First-principles data

- pyrochlore Hf₂La₂O₇ (space group Fd3̄m, #227): r2SCAN meta-GGA optical dielectric constant 4.31, ε_ionic 22.6, optical index n 2.08, refractive index anisotropy (Δn) 0.000, normal-incidence reflectivity from ε_∞ 0.122, electronic part of the polarisability (α_el) 19.6 Å³ per formula unit
- scheelite-type CrO₄Sr: HSE06 hybrid DFT optical dielectric constant 3.42, optical index n 1.85, refractive index anisotropy (Δn) 0.015, normal-incidence reflectivity from ε_∞ 0.089, electronic part of the polarisability (α_el) 8.84 Å³ per formula unit [experiment: CrO4Sr (P21/c): refractive index = 2.01]
- 3R-Cl₂Zr: r²SCAN and r²SCAN+rVV10 optical dielectric constant 8.85, ε_ionic 0.41, optical index n 2.98, refractive index anisotropy (Δn) 1.450, normal-incidence reflectivity from ε_∞ 0.247, electronic part of the polarisability (α_el) 11.1 Å³ per formula unit
- La2MoTe3O12 (space group Pnma): HSE06 hybrid DFT optical dielectric constant 3.67, optical index n 1.92, refractive index anisotropy (Δn) 0.047, normal-incidence reflectivity from ε_∞ 0.099, electronic part of the polarisability (α_el) 33.1 Å³ per formula unit
- GaPSe₄ (space group P2₁/c, #14): HSE06 hybrid DFT optical dielectric constant 5.80, optical index n 2.41, refractive index anisotropy (Δn) 0.227, normal-incidence reflectivity from ε_∞ 0.171, electronic part of the polarisability (α_el) 23.3 Å³ per formula unit
- InNaO₈W₂ (space group P2/c, #13): r2SCAN meta-GGA optical dielectric constant 4.00, ε_ionic 7.84, optical index n 2.00, refractive index anisotropy (Δn) 0.238, normal-incidence reflectivity from ε_∞ 0.111, electronic part of the polarisability (α_el) 17.7 Å³ per formula unit
- BeGaHfN₃ (space group Cc, #9): r2SCAN meta-GGA optical dielectric constant 5.87, min. optical phonon freq. (Γ point) 120 1/cm, highest phonon frequency at Γ with the non-analytical term correction 833 1/cm, average frequency of the IR-active modes 444 1/cm
- SrVF6 (space group P-1): r²SCAN+U and HSE06 optical dielectric constant 2.50, ε_ionic 9.76, optical index n 1.58, refractive index anisotropy (Δn) 0.049, normal-incidence reflectivity from ε_∞ 0.051, electronic part of the polarisability (α_el) 7.97 Å³ per formula unit
- AgF₆MgRh (space group P3̄1c, #163): r2SCAN meta-GGA optical dielectric constant 2.82, ε_ionic 2.66, optical index n 1.68, refractive index anisotropy (Δn) 0.017, normal-incidence reflectivity from ε_∞ 0.064, electronic part of the polarisability (α_el) 11.2 Å³ per formula unit
- K₄N₆O₁₂Ru (space group R3̄, #148): r2SCAN meta-GGA optical dielectric constant 2.64, ε_ionic 2.89, optical index n 1.62, refractive index anisotropy (Δn) 0.039, normal-incidence reflectivity from ε_∞ 0.057, electronic part of the polarisability (α_el) 29.8 Å³ per formula unit
- ErFeO₃ orthoferrite, structure from r2SCAN relaxation: HSE06 hybrid DFT (remark: on the structure from r²SCAN) optical dielectric constant 4.95
- K3Na4Si3(BF4)F18 (space group Imm2): HSE06 hybrid DFT optical dielectric constant 1.79, optical index n 1.34, refractive index anisotropy (Δn) 0.003, normal-incidence reflectivity from ε_∞ 0.021, electronic part of the polarisability (α_el) 21.3 Å³ per formula unit
- O₆ScTaV (space group P4₂nm, #102): HSE06 hybrid DFT optical dielectric constant 5.33, optical index n 2.31, refractive index anisotropy (Δn) 0.044, normal-incidence reflectivity from ε_∞ 0.156, electronic part of the polarisability (α_el) 14.1 Å³ per formula unit
- CaO₅V₃ (space group P2₁/m, #11): HSE06 hybrid DFT optical dielectric constant 5.85, optical index n 2.42, refractive index anisotropy (Δn) 0.495, normal-incidence reflectivity from ε_∞ 0.172, electronic part of the polarisability (α_el) 14.0 Å³ per formula unit
- AuF₁₂Sb₂ (space group P1̄, #2): r²SCAN+rVV10 and HSE06 optical dielectric constant 2.29, ε_ionic 2.35, optical index n 1.51, refractive index anisotropy (Δn) 0.074, normal-incidence reflectivity from ε_∞ 0.042, electronic part of the polarisability (α_el) 15.0 Å³ per formula unit
- MoN₄Zn₃ (space group Pmn2₁, #31): HSE06 hybrid DFT optical dielectric constant 6.40, optical index n 2.53, refractive index anisotropy (Δn) 0.103, normal-incidence reflectivity from ε_∞ 0.188, electronic part of the polarisability (α_el) 14.9 Å³ per formula unit
- Li2WO4 (space group R-3): r2SCAN meta-GGA optical dielectric constant 2.70, ε_ionic 2.26, optical index n 1.64, refractive index anisotropy (Δn) 0.002, normal-incidence reflectivity from ε_∞ 0.059, electronic part of the polarisability (α_el) 8.15 Å³ per formula unit [experiment: refractive index = 1.658 (powder, at 589 nm, in the basal plane, grain immersion)]
- Hf₂Pt₄Sb₄Zr (space group I4̄2m, #121): r2SCAN meta-GGA optical dielectric constant 15.6, ε_ionic 2.61, optical index n 3.95, refractive index anisotropy (Δn) 0.069, normal-incidence reflectivity from ε_∞ 0.355, electronic part of the polarisability (α_el) 50.2 Å³ per formula unit
- F₆FeNb (space group P1̄, #2): r²SCAN+U and HSE06 optical dielectric constant 2.39, ε_ionic 4.02, optical index n 1.55, refractive index anisotropy (Δn) 0.037, normal-incidence reflectivity from ε_∞ 0.046, electronic part of the polarisability (α_el) 8.63 Å³ per formula unit
- SrSc2S4 (space group Pnma): r2SCAN meta-GGA optical dielectric constant 6.46, ε_ionic 10.4, optical index n 2.54, refractive index anisotropy (Δn) 0.123, normal-incidence reflectivity from ε_∞ 0.190, electronic part of the polarisability (α_el) 23.4 Å³ per formula unit
- Sr3Ga3Ge2TaO14 (space group P321): HSE06 hybrid DFT optical dielectric constant 3.23, optical index n 1.80, refractive index anisotropy (Δn) 0.056, normal-incidence reflectivity from ε_∞ 0.081, electronic part of the polarisability (α_el) 31.8 Å³ per formula unit
- AlF₉In₂ (space group P321, #150): HSE06 hybrid DFT optical dielectric constant 1.93, optical index n 1.39, refractive index anisotropy (Δn) 0.004, normal-incidence reflectivity from ε_∞ 0.026, electronic part of the polarisability (α_el) 10.4 Å³ per formula unit
- Be₂(BO₃)(OH)·H₂O (space group P1, #1): HSE06 hybrid DFT optical dielectric constant 2.38, optical index n 1.54, refractive index anisotropy (Δn) 0.117, normal-incidence reflectivity from ε_∞ 0.045, electronic part of the polarisability (α_el) 6.66 Å³ per formula unit [experiment: Be2(BO3)(OH)(H2O) (berborite): refractive index = 1.58 (at 589 nm)]
- Cu₄P₃Se₄ (space group P1̄, #2): HSE06 hybrid DFT optical dielectric constant 8.20, optical index n 2.86, refractive index anisotropy (Δn) 0.320, normal-incidence reflectivity from ε_∞ 0.233, electronic part of the polarisability (α_el) 37.2 Å³ per formula unit
- HfPt₄Sb₄Zr₂ (space group I4̄2m, #121): HSE06 hybrid DFT optical dielectric constant 14.8, optical index n 3.84, refractive index anisotropy (Δn) 0.060, normal-incidence reflectivity from ε_∞ 0.345, electronic part of the polarisability (α_el) 49.8 Å³ per formula unit
- columbite-type NiO₆V₂: r²SCAN+U and HSE06 optical dielectric constant 6.28, ε_ionic 18.1, optical index n 2.51, refractive index anisotropy (Δn) 0.180, normal-incidence reflectivity from ε_∞ 0.184, electronic part of the polarisability (α_el) 13.5 Å³ per formula unit
- Bi3FeO6 (space group Cmc21): HSE06 hybrid DFT optical dielectric constant 5.64, optical index n 2.37, refractive index anisotropy (Δn) 0.091, normal-incidence reflectivity from ε_∞ 0.166, electronic part of the polarisability (α_el) 22.4 Å³ per formula unit
- Ge2P2S6 (space group Pc): HSE06 hybrid DFT optical dielectric constant 6.03, optical index n 2.46, refractive index anisotropy (Δn) 0.257, normal-incidence reflectivity from ε_∞ 0.177, electronic part of the polarisability (α_el) 34.1 Å³ per formula unit
- 1:2 ordered perovskite Ba₃MgO₉Ta₂, structure from r2SCAN relaxation: r²SCAN with independent particles and HSE06's gap optical dielectric constant 4.14
- AgAlCr₄S₈ (space group F4̄3m, #216): r²SCAN and PBEsol+U optical dielectric constant 9.75, ε_ionic 2.40, optical index n 3.12, refractive index anisotropy (Δn) 0.000, normal-incidence reflectivity from ε_∞ 0.265, electronic part of the polarisability (α_el) 45.6 Å³ per formula unit
- BiO₆ScSr₂ (space group P2₁/c, #14): HSE06 hybrid DFT optical dielectric constant 4.11, optical index n 2.03, refractive index anisotropy (Δn) 0.008, normal-incidence reflectivity from ε_∞ 0.115, electronic part of the polarisability (α_el) 16.8 Å³ per formula unit
- tetragonal MoNd₂O₆ (space group I4₁/acd, #142): r2SCAN meta-GGA optical dielectric constant 4.25, ε_ionic 9.67, optical index n 2.06, refractive index anisotropy (Δn) 0.002, normal-incidence reflectivity from ε_∞ 0.120, electronic part of the polarisability (α_el) 15.9 Å³ per formula unit